Simulation summary

Q: What does PBEsol+DMFT give for alpha-iron disilicide (FeSi2)?
A: The electronic heat capacity coefficient is 2.499 mJ/(mol K²).

Q: What does PBEsol+DMFT give for Al2NiRu4W (R-3m) (biaxially strained by -2.4% in the (10-10) plane)?
A: The electronic heat capacity coefficient is 15.584 mJ/(mol K²).

Task: estimate the DFT (r2SCAN) result for Al4Pd2ScSr (Amm2).
Answer: convex hull distance ΔE_hull 91 meV/atom, E_coh 4.20 eV per atom, Fermi-level density of states 0.55 per eV per atom, bare electronic specific heat coefficient γ 10.40 mJ/(mol K²) and ρ_calc 4.87 g/cm³

Q: What does r2SCAN+U give for RhNiTeO6 (P4_2nm)?
A: The Cv(50 K) is 13.5 J/(mol K), the Cv(100 K) is 54.9 J/(mol K), the Cv(200 K) is 124.2 J/(mol K), the Cv(298 K) is 163.8 J/(mol K), the Cv(600 K) is 205.2 J/(mol K) and the Cv(1000 K) is 216.9 J/(mol K).

Q: What does DFT (r2SCAN) give for Zn5PdLa6 (Cmmm)?
A: The convex hull distance ΔE_hull is 18 meV/atom, the E_coh is 3.32 eV per atom, the Fermi-level density of states is 0.91 per eV per atom, the bare electronic specific heat coefficient γ is 25.7 mJ/(mol K²) and the ρ_calc is 6.70 g/cm³.

Task: estimate the r2SCAN+rVV10 result for La5CaSb6 (C2/m).
Answer: convex hull distance ΔE_hull 41 meV/atom, E_coh 4.75 eV per atom, Fermi-level density of states 0.41 per eV per atom, bare electronic specific heat coefficient γ 11.8 mJ/(mol K²), ρ_calc 5.87 g/cm³ and formation enthalpy with spin-orbit coupling -1.418 eV per atom

Task: estimate the PBEsol+DMFT result for CoIrTi6 (I4/mmm).
Answer: electronic heat capacity coefficient 38.616 mJ/(mol K²)

Task: estimate the DFT (r2SCAN) result for PdNb3Ti2 (P-1).
Answer: convex hull distance ΔE_hull 92 meV/atom, E_coh 5.59 eV per atom, Fermi-level density of states 0.89 per eV per atom, bare electronic specific heat coefficient γ 12.60 mJ/(mol K²) and ρ_calc 7.85 g/cm³

Task: estimate the DFT (r2SCAN) result for La4NiIn12 (Im-3m).
Answer: convex hull distance ΔE_hull 1 meV/atom, E_coh 3.47 eV per atom, Fermi-level density of states 0.26 per eV per atom, bare electronic specific heat coefficient γ 10.4 mJ/(mol K²) and ρ_calc 7.59 g/cm³

Task: estimate the DFT (r2SCAN) result for MgNa2Cl4 (Pbam).
Answer: S_vib at 50 K 22.4 J/(mol K), S_vib at 100 K 78.4 J/(mol K), S_vib at 200 K 172.2 J/(mol K), S_vib at 298 K 235.9 J/(mol K), S_vib at 600 K 354.2 J/(mol K) and S_vib at 1000 K 443.1 J/(mol K)

Task: estimate the a learned potential, harmonic, on a structure that the potential relaxed and DFT didn't result for Ag4K4BrF15 (Cm).
Answer: upper-to-lower edge frequency ratio of the lowest phonon band gap (machine-learning potential, 1 if no gap) 1.09, zero-point vibrational energy (ZPVE) from a machine-learning interatomic potential 44.7 meV/atom and vibrational contribution to the entropy at T = 298 K (ML potential) 744 J/(mol K)

Q: What does PBEsol+DMFT give for Ti5Co7 (P-3m1)?
A: The electronic heat capacity coefficient is 61.43 mJ/(mol K²).

Q: What does PBEsol+DMFT give for Ti3SbO2 (P-3m1) (under 6 GPa)?
A: The electronic heat capacity coefficient is 17.664 mJ/(mol K²).

When LaNiSn (Pnma) is measured, the Sommerfeld coefficient is 11.4 mJ/(mol K²) (at low temperatures, from the heat capacity).
Task: estimate the PBEsol+DMFT result for LaNiSn (P63/mmc).
Answer: electronic heat capacity coefficient 9.063 mJ/(mol K²)

Q: What does DFT (r2SCAN) give for Zn4PtPd15 (P4/mmm)?
A: The convex hull distance ΔE_hull is 34 meV/atom, the E_coh is 3.92 eV per atom, the Fermi-level density of states is 1.20 per eV per atom, the bare electronic specific heat coefficient γ is 56.8 mJ/(mol K²), the ρ_calc is 11.67 g/cm³ and the formation enthalpy with spin-orbit coupling is -0.264 eV per atom.

Task: estimate the PBEsol+DMFT result for Al2PdCuZr2 (C2/m).
Answer: electronic heat capacity coefficient 18.024 mJ/(mol K²)